First-principles data

At the SevenNet-l3i5+D3(BJ) (machine-learned potential) level, LaFCl2 (P63/mmc) (+1.6% biaxial strain in the (0001) plane) shows a volume of 24.6 Å³/atom. According to DFT-HSE06, U3Si2C2 (I4/mmm) (remark: doubtful: it relaxed to a cell whose proportions differ from the given one's by over 8%) has a net magnetization of 0.87 μB/atom. According to DFT-r2SCAN, Y3IrAu2 (P4/mmm, tetragonal) has a CIELAB lightness L* of 68, a color coordinate a* of 9, a b* of 5 and a C* of 10. At the HSE06+BSE level, SrGeSn2O6 (Imm2, orthorhombic) shows an Eb^exc of the direct-exciton ground state of 0.452 eV and a 589 nm refractive index with excitonic contributions included of 2.345. At the DFT-r2SCAN level, La3Zn3Si2 (Cmcm, orthorhombic) shows a volume of 24.1 Å³/atom. According to DFT-r2SCAN, Pd15As2 (R-3, rhombohedral) has a net magnetization of 0.00 μB/atom. According to DFT-r2SCAN, TiTaNi14 (P4/mmm) has a formation energy per atom of -0.17 eV/atom. At the r2SCAN+U level, Bi2Mn2O7 (I-42d, tetragonal) shows a net magnetization of 0.00 μB/atom. At the DFT-PBEsol level, Rh5Pt (P4/mmm) (on the lattice of Pd5Pt) shows a wavenumber of the lowest-lying optical phonon at the Brillouin zone centre (negative if imaginary) of 77.43 1/cm. At the DFT-r2SCAN level, Ba2Au7Ge (P-4m2, tetragonal) shows a density of states at the Fermi level of 0.26 per eV per atom. According to r2SCAN+rVV10 with HSE06 band edges, F on S's site in BiInS3 (P21/m) (site 2e at 0.43 0.25 0.15) (remark: further charges may be stable) has a charge-state transition level (+1/0) referenced to the VBM of 1.91 eV and a charge-state transition level (+1/0) under the CBM of 0.06 eV. At the DFT-r2SCAN level, TiRhPdAu (Pmmm, orthorhombic) shows a bare Drude plasma energy of 2.55 eV, a smallest principal Drude plasma energy ħω_p of 2.36 eV, an energy of the lowest-lying plasmon of 20.37 eV, a solar absorptance of an opaque sample of 36 %, a visible transmittance T_vis at a film thickness of 10 nm of 7 % and a hyperbolic bandwidth of 0.00 eV. According to DFT-r2SCAN, a (20-21)-oriented V2SiC surface (P6_3/mmc, hexagonal) has a γ_surf of 2.21 J/m^2. According to SCAN, zircon terbium orthovanadate has an isotropic modulus of rigidity of 52.1 GPa, a polycrystalline Young's modulus E of 140 GPa, an effective isotropic Poisson ratio of 0.343, an elastic tensor component C11 of 264 GPa, an elastic tensor component C12 of 55.2 GPa and an elastic tensor component C13 of 96.2 GPa. Experimentally, it has a C11 of 240 GPa and a C12 of 55 GPa. At the DFT-r2SCAN level, VNi6Ga (P4/mmm, tetragonal) shows a Vzz(V) of 1.05 ×10²¹ V/m², an EFG asymmetry parameter η at the V site of 0.00, a V NQCC (absolute value) of 1.32 MHz, a highest ν_NQR(V) of 0.284 MHz, a Vzz(Ga) of 0.48 ×10²¹ V/m² and an EFG asymmetry parameter η at the Ga site of 0.00. According to DFT-r2SCAN, Fe4Si (I4/m, tetragonal) has a reflectivity (450 nm) of 52 %, a reflectivity (550 nm) of 54 %, a reflectivity (633 nm) of 55 % and a reflectivity (650 nm) of 56 %. At the DFT-HSE06 level, U2AmO6 (P2, monoclinic) shows a calculated Eg of 1.18 eV. According to DD-RSH-CAM, the point defect V_As in ZnGa4As4S (R3m, rhombohedral) (3a site at (0, 0, 0.95)) (remark: further charges may be stable) has a charge-state transition level (+3/+1) referenced to the VBM of 0.25 eV, a charge-state transition level (+3/+1) under the CBM of 1.37 eV, a charge-state transition level (+1/-1) referenced to the VBM of 0.95 eV and a charge-state transition level (+1/-1) under the CBM of 0.66 eV. According to r2SCAN with spin–orbit coupling, C8H8ClN3O5Ru (P-1) has a valence-band spin-splitting energy of 0.00 meV, a spin-splitting coefficient αVB of 0.00 eV Å, a conduction-band spin splitting of 0.00 meV and a spin-splitting parameter α of the conduction band of 0.00 eV Å. According to DFT-r2SCAN, Ac3O4I (P4/mmm, tetragonal) (calculated at 300 K) has a lattice thermal conductivity along the a axis of 5.5 W m-1 K-1, a κph ∥ b of 5.5 W m-1 K-1 and a lattice thermal conductivity along [001] of 0.80 W m-1 K-1. According to r2SCAN+U, RbUCl6 (R-3m, rhombohedral) has an average electron effective mass of 5.90 m₀. According to PET-OMat-S (machine-learned potential), Ge5Se6 (C2/m, monoclinic) has a volume of 23.5 Å³/atom. At the DFT-r2SCAN level, Sn2CAs4 (Aea2, orthorhombic) shows a D_calc of 4.526 g/cm3, an avg. NN distance rNN of 2.272 Å, an a of 7.101 Å, a lattice parameter b of 16.84 Å, a unit-cell parameter c of 6.740 Å and an average first-shell bond length around the As site of 2.438 Å. According to DFT-PBEsol, Sc3AuGa2AlGe2 (Amm2, orthorhombic) has a volume of 17.6 Å³/atom. According to DFT-HSE06, the point defect Pa_i in RbPaS3 (Pm-3m, cubic) (remark: further charges may be stable) has a charge-state transition level (+4/+3) referenced to the VBM of 1.00 eV, a charge-state transition level (+4/+3) under the CBM of 1.13 eV, a charge-state transition level (+3/+2) referenced to the VBM of 1.38 eV, a charge-state transition level (+3/+2) under the CBM of 0.75 eV, a charge-state transition level (+2/0) referenced to the VBM of 1.54 eV and a charge-state transition level (+2/0) under the CBM of 0.58 eV. At the DFT-r2SCAN level, Li2AgBi (F-43m, cubic) shows a formation energy per atom of -0.39 eV/atom. At the r2SCAN+rVV10 level, InGaTe (P3m1, trigonal) shows a DOS at the Fermi level (SOC included) of 0.29 per eV per atom. According to PET-MAD-S 1.6 (machine-learned potential), TaTiNb4Ge4 (P4/m, tetragonal) ((110) plane strained biaxially by +0.75%) has a strain energy per atom of 1.688 meV/atom and a ⟨σ∥⟩ (tension positive) of 2.156 GPa. According to DFT-r2SCAN, HfAl2Ge (I4/mmm) has a G of 73.1 GPa, a Young's modulus E of 182 GPa, a Poisson ratio (ν) of 0.24, a D_calc of 7.50 g/cm3, a bulk modulus under hydrostatic loading of 117 GPa and a universal anisotropy index (5G_V/GR + KV/KR − 6) of 0.65. According to DFT-r2SCAN, Ti(AsO4)F (C2/c) has a Vzz(Ti) of 7.35 ×10²¹ V/m², an EFG asymmetry parameter η at the Ti site of 0.12, a Ti NQCC (absolute value) of 43.9 MHz, a highest ν_NQR(Ti) of 9.39 MHz, a Vzz(As) of -3.01 ×10²¹ V/m² and an EFG asymmetry parameter η at the As site of 0.94. At the r2SCAN+DMFT at 600 K with a fixed double counting level, MnPd6Bi (P4/mmm, tetragonal) shows a smaller of the magnetic-ion shares of the valence and conduction band edge states in DMFT, taken as 0 when no gap exists or a wide band sets it of 0.00 % and a site-averaged persistent magnetic moment μ_Mn in DMFT of 4.21 Bohr magnetons. According to DFT-r2SCAN, SrCa2Pd2Pt7 (R-3m) has a resistivity–mean free path product along the worst axis of 58.1 ×10⁻¹⁶ Ω m².